[HSE06] ZnLaPO [P4/nmm]: electronic dielectric constant = 7.67, refractive index = 2.77, birefringence = 0.351, electronic zero-frequency reflectivity R(0) = 0.220, αe = 11.9 Å³ per formula unit
[HSE06] YNa2KSi6O15 [Imma], V_{O} center, site 8h at 0 0.12 0.41 (remark: further charges may be stable): transition level ε(0/2+) measured from the VBM = 3.51 eV, transition level ε(0/2+) measured down from the CBM = 3.20 eV
[r2SCAN] Cr4WV3 [P4/mmm]: calculated E_gap = 0.00 eV
[r2SCAN] ScPdAl4 [Cmcm]: unscreened intraband plasma energy = 4.09 eV, lowest principal unscreened plasma frequency = 2.63 eV, lowest plasmon frequency = 15.58 eV, solar absorptance at zero transmittance = 38 %, visible light transmittance of a 10 nm film = 15 %, spectral width of the hyperbolic regime = 0.00 eV
[PET-OMAD-S (machine-learned potential)] Pb3Sr [Pm-3m]: incompressibility = 37 GPa
[r2SCAN+rVV10] ordered CsDySe1.5S0.5 [P3m1] (remark: 4f levels left out): energy above the convex hull = 4 meV/atom, crystallographic density Dx = 5.79 g/cm3
[r2SCAN+rVV10] SnGe6Se8 [R-3]: heat of formation = -0.20 eV atom⁻¹
[r2SCAN+D3(BJ)] NbS2 [Pa-3]: aggregate shear-wave velocity VS = 2.861 km/s, Debye temperature (elastic) = 362.5 K [lab value: NbS2 (phase not stated): Debye temperature = 265 K]
[r2SCAN+rVV10] C16H17F3N2O2 [P-1]: electron effective mass = 28.00 m_e
[r2SCAN+rVV10] C12H16Cl2N2Si [P-1]: me* (10° from [10−1]) = 4.2 m_e, conduction-band effective mass 10° off the ac-plane normal = 22 m_e, electron effective mass along a direction 21° from [100] = 39 m_e
[PBEsol] Na2WO4 [Fd-3m]: εs = 6.1 [lab value: static permittivity = 5.6 (powder, microwave dielectric measurement at 13.1 GHz)]
[r2SCAN+U] FeAg4F8 [C2/m]: electronic DOS at the Fermi energy = 0.20 per eV per atom
[r2SCAN] ZnCu2Ni5 [I4/mmm]: imaginary part of the interband dielectric function at 0.5 eV = 95, imaginary part of the interband dielectric function at 0.75 eV = 67, imaginary part of the interband dielectric function at 1 eV = 51, imaginary part of the interband dielectric function at 1.25 eV = 36, imaginary part of the interband dielectric function at 1.5 eV = 26, imaginary part of the interband dielectric function at 2 eV = 19
[r2SCAN] La6GeSi2 [Immm]: Fermi-level DOS projected onto La 5d orbitals (per eV per La atom) = 1.08, Fermi-level DOS projected onto La 4f orbitals (per eV per La atom) = 0.094, Fermi-level DOS projected onto Ge 4s orbitals (per eV per Ge atom) = 0.024, Fermi-level DOS projected onto Ge 4p orbitals (per eV per Ge atom) = 0.19, Fermi-level DOS projected onto Si 3p orbitals (per eV per Si atom) = 0.14
[r2SCAN] HfAl2Sr3O9 [P-3m1]: real part of the dielectric function at 633 nm = 1.3, ε2 at 633 nm = 0.61
[r2SCAN] ordered Y3Ru2Zn0.5Cd0.5 [P4/mmm], 1 + 1 superlattice (remark: doubtful: differences from other cells or methods may come from unequal k-meshes, smearings or other settings): N(E) within ~0.4 eV of EF = 0.600 states/eV per atom
[r2SCAN] CrTi2B6 [P6/mmm]: crystallographic density Dx = 4.73 g/cm3, E_hull (compound itself excluded from the hull) = 12 meV/atom, cohesive energy (E_coh) = 6.39 eV atom⁻¹, electronic density of states at the Fermi level N(EF) = 0.18 per eV per atom
[r2SCAN+rVV10 with HSE06 band edges] Au(111) on wurtzite-type GaN(11−20): φBn = 1.40 eV [lab value: Au on GaN: Schottky barrier for electrons = 1.03 eV (42 nm Au film, C-V)]
[MACE-MPA-0 (machine-learned potential)] Ge4Si5C3 [P3m1], +1.6% biaxial strain in the (0001) plane, other dimensions held: strain energy Es = 4.829 meV/atom, average in-plane stress (tensile positive) = 2.934 GPa
[PBEsol] Pd3NiAu2 [P4/mmm] (remark: doubtful): elastic stiffness constant C11 = 262.8 GPa
[r2SCAN] HoMo6Se8 [R-3]: worst-axis resistivity scaling figure of merit ρ0 × λ = 105 ×10⁻¹⁶ Ω m²
[PBEsol] CdMgSrH6 [P312]: orientationally averaged electronic relative permittivity εr,∞ = 4.584, polarization-averaged long-wavelength refractive index = 2.141, refractive index difference ne − no = -0.137
[r2SCAN] Ir2RuSc8 [C2/m]: wavelength of the reflectance dip = 420 nm, reflectance at the dip minimum = 44 %
[r2SCAN shifted to the HSE06 gap] Sr2CaTeO6 [P21/c]: photon energy hν at the 1 per micron onset of direct absorption = 5.90 eV, calculated onset energy in excess of the band gap Eg = 0.51 eV, photon energy hν at the 10 per micron onset of direct absorption = 6.25 eV, α_dir(589 nm) = 0.00 per μm, ideal solar cell efficiency η (thickness L = 0.5 μm, direct absorption) = 0.0 %